{"compound": "SrLaAlGeO6", "space_group": "R3", "method": "DD-r2SCANH with spin-orbit coupling", "difference between the lowest direct and fundamental band gaps (E_dir − Eg) in DD-r2SCANH [eV]": 0.00}
{"compound": "TiFe2Ni9", "space_group": "P4/mmm, No. 123", "method": "r2SCAN", "plasma energy [eV]": 3.57, "r.m.s. Fermi speed [×10⁵ m/s]": 2.89, "ρλ [×10⁻¹⁶ Ω m²]": 15.3, "minimum unscreened plasma frequency [eV]": 2.81, "maximum plasma energy ħω_p [eV]": 3.90, "ρλ along the most favorable axis [×10⁻¹⁶ Ω m²]": 13.0}
{"compound": "Hg2Sn2S3Te", "space_group": "P4mm, No. 99", "method": "r2SCAN", "heat of formation [eV per atom]": -0.22}
{"compound": "FrLuSe2", "space_group": "R-3m, No. 166", "method": "PBEsol+SOC", "volume per atom [Å³ per atom]": 30.8}
{"compound": "Mo6GaSb", "space_group": "Pm-3, No. 200", "method": "PBEsol+DMFT", "largest screened d-shell local moment in the paramagnetic phase [μB]": 0.054, "largest equal-time local magnetic moment of any d shell [μB]": 1.759, "quasiparticle mass renormalization": 1.112}
{"compound": "MgInF5", "space_group": "C2/c", "method": "r2SCAN", "heat capacity per unit mass at constant volume and 298 K [J/g·K]": 0.621}
{"compound": "Ti electrode on amorphous HfO2", "method": "r2SCAN", "remark": "a learned potential made the glass", "workfunction of the detached gate metal [eV]": 3.60, "unrelaxed W_sep [J/m^2]": 4.19}
{"compound": "Mn2Ti3O8", "space_group": "C2/m, No. 12", "method": "HSE06", "high-frequency dielectric constant": 4.71, "RI": 2.17, "optical birefringence": 0.230, "sub-bandgap reflectance": 0.136, "electronic polarizability [Å³ per formula unit]": 19.5}
{"compound": "Mn(N2H4)(SO4)", "space_group": "Pccn, No. 56", "method": "r2SCAN", "rms vibrational amplitude of manganese along a single axis at T = 298 K [angstrom]": 0.106, "rms vibrational amplitude of nitrogen along a single axis at T = 298 K [angstrom]": 0.123, "rms vibrational amplitude of hydrogen along a single axis at T = 298 K [angstrom]": 0.212, "rms vibrational amplitude of sulfur along a single axis at T = 298 K [angstrom]": 0.092, "rms vibrational amplitude of oxygen along a single axis at T = 298 K [angstrom]": 0.126}
{"compound": "Cu2InAlTe4", "space_group": "I-42m", "method": "PET-OMat-S (machine-learned potential)", "volume per atom [Å³ per atom]": 29.5}
{"compound": "NaCdSb", "space_group": "Pnma, No. 62", "method": "HSE06 + spin-orbit coupling", "undoped conductivity σ divided by scattering time τ at 300 K [×10¹⁸ per Ω m s]": 0.00028, "undoped conductivity σ divided by scattering time τ at 600 K [×10¹⁸ per Ω m s]": 0.061, "undoped conductivity σ divided by scattering time τ at 900 K [×10¹⁸ per Ω m s]": 0.49}
{"compound": "Rb3MgMn2F9", "space_group": "P-3m1, No. 164", "method": "HSE06", "magnitude of the largest Mn magnetic moment within atomic spheres [μB]": 4.28}
{"compound": "LiNiI4", "space_group": "P2/m, No. 10", "method": "rev-vdW-DF2", "mean density of states in a window of roughly ±0.2 eV centred on EF [states/eV per atom]": 0.620, "spin polarization near the Fermi level [%]": 24.97, "maximum site-projected spin moment [μB]": 0.595}
{"compound": "Mg3ZnO4", "space_group": "Pm-3m, No. 221", "method": "a hybrid's calculation of manganese's light (HSE06 ΔSCF on r2SCAN+U's structure, scaled to measurement)", "photon energy of Mn(II) emission [eV]": 1.74}
{"compound": "NiCoTeO6", "space_group": "P42nm, No. 102", "method": "r2SCAN+U", "relative change in magnetic moment per unit volumetric strain, (dM/M)/(dV/V)": 1.31, "hydrostatic bulk modulus [GPa]": 194}
{"compound": "Gd2ZnO4", "space_group": "C2/m, No. 12", "system": "(311) surface plane, top layer Gd2ZnO, then 3 O", "method": "r2SCAN", "E − E_VBM of occupied surface states [eV]": 0.14, "isotropic part of the surface stress tensor (positive for tension) [N/m]": 0.4}
{"compound": "Cu3IrCd8", "space_group": "Pm-3m, No. 221", "method": "PET-OMat-S (machine-learned potential)", "lowest optical-branch frequency at the BZ center (negative for an imaginary mode) [1/cm]": 64.23}
{"compound": "LaInWO6", "space_group": "P-31c, No. 163", "system": "free carriers (electrons)", "method": "r2SCAN + spin-orbit coupling", "peak thermoelectric power factor per relaxation time at 300 K [×10¹⁰ W/(m K² s)]": 4.3, "peak thermoelectric power factor per relaxation time at 600 K [×10¹⁰ W/(m K² s)]": 11, "peak thermoelectric power factor per relaxation time at 900 K [×10¹⁰ W/(m K² s)]": 15}
{"compound": "Sr2RhTaO6", "space_group": "I4/m", "method": "r2SCAN", "principal EFG component Vzz at the Sr site [×10²¹ V/m²]": -3.74, "Sr quadrupolar asymmetry parameter ηQ": 0.00, "absolute value of the nuclear quadrupole coupling constant of strontium [MHz]": 27.6, "highest NQR transition frequency for Sr [MHz]": 4.60, "principal EFG component Vzz at the Rh site [×10²¹ V/m²]": 0.74, "Rh quadrupolar asymmetry parameter ηQ": 0.00}
{"compound": "CoNb3S6", "space_group": "P6322, No. 182", "method": "r2SCAN", "rms vibrational amplitude of cobalt along a single axis at T = 298 K [angstrom]": 0.082, "rms vibrational amplitude of niobium along a single axis at T = 298 K [angstrom]": 0.063, "rms vibrational amplitude of sulfur along a single axis at T = 298 K [angstrom]": 0.071}
{"compound": "Cr2Se3S", "space_group": "P3m1, No. 156", "method": "HSE06", "calculated energy band gap [eV]": 0.38}
{"compound": "Li2CaOS", "space_group": "P4/mmm, No. 123", "method": "PBEsol", "compression modulus [GPa]": 70}
{"compound": "Cs4Ge(P2Se6)2", "space_group": "Pca21, No. 29", "expt.": "volume = 32.01 Å³/atom (293 K, diffraction)", "method": "r2SCAN", "volume per atom [Å³ per atom]": 34.0}
{"compound": "In2GaAlTe4", "space_group": "C2, No. 5", "method": "r2SCAN + spin-orbit coupling", "remark": "The undoped crystal's own electrons and holes change the coefficient by 10 μV/K or more up to 10¹⁹ per cm³ at 600 K and up to 10²⁰ at 900 K, and the second set's often at heavier doping and lower temperature too. Those values, of which some even have their sign reversed, hang on the gap, and on giving electrons and holes the same relaxation time. r2SCAN usually makes a gap too narrow. HSE06 gives these bands a gap of 0.70 eV", "Seebeck coefficient α (undoped, direction of maximum σ, T = 300 K) [uV/K]": -726, "Seebeck coefficient α (undoped, direction of maximum σ, T = 600 K) [uV/K]": -484, "Seebeck coefficient α (undoped, direction of maximum σ, T = 900 K) [uV/K]": -370, "Seebeck coefficient S of the undoped material at 300 K along the axis of second-highest conductivity [uV/K]": 532, "Seebeck coefficient S of the undoped material at 600 K along the axis of second-highest conductivity [uV/K]": 381, "Seebeck coefficient S of the undoped material at 900 K along the axis of second-highest conductivity [uV/K]": 329}
{"compound": "CsNiIrCl6", "space_group": "P312, No. 149", "method": "SevenNet-l3i5+D3(BJ) (machine-learned potential)", "heat of formation [eV per atom]": -0.94}
{"compound": "Cs3Li2CuSeS2", "space_group": "Pmmn, No. 59", "method": "rev-vdW-DF2", "net magnetization [μB/atom]": 0.00}
{"compound": "BaZnO2", "space_group": "Pna21", "method": "r2SCAN", "remark": "signs depend on the cell's orientation", "second harmonic generation (SHG) coefficient d33 [pm/V]": 6.63, "second harmonic generation (SHG) coefficient d31 [pm/V]": -5.38, "second harmonic generation (SHG) coefficient d32 [pm/V]": -3.30}
{"compound": "InGaS3", "space_group": "Cmc21, No. 36", "system": "free-standing 2D crystal, 2-layer", "expt.": "bulk InGaS3 (P61): band gap = 2.73 eV (imaging spectroscopic ellipsometry)", "method": "HSE06+D3(BJ)", "calculated energy band gap [eV]": 3.03}
{"compound": "KCoP3O9", "space_group": "P-6c2, No. 188", "system": "(11-20) surface plane, top layer 2 O (out of 5 O), then a half layer of P2O4, O, P, 3 O (out of 5 O) and P, from the bulk band edges", "method": "r2SCAN+U", "surface ionization potential [eV]": 6.27}
{"compound": "Rh2WGa", "space_group": "P4/mmm, No. 123", "method": "r2SCAN", "principal EFG component Vzz at the Rh site [×10²¹ V/m²]": 2.90, "Rh quadrupolar asymmetry parameter ηQ": 0.00, "principal EFG component Vzz at the W site [×10²¹ V/m²]": 6.41, "W quadrupolar asymmetry parameter ηQ": 0.00, "principal EFG component Vzz at the Ga site [×10²¹ V/m²]": -2.20, "Ga quadrupolar asymmetry parameter ηQ": 0.00}
{"compound": "VSbO4", "space_group": "P21/c, No. 14", "method": "r2SCAN", "ΔE to next VB (same spin) [eV]": 0.00}
{"compound": "P63mc AlN(10-10) on P3221 SiO2(10-10), fit 2", "method": "r2SCAN+rVV10", "shortest nearest-neighbor distance across the interface [angstrom]": 1.72}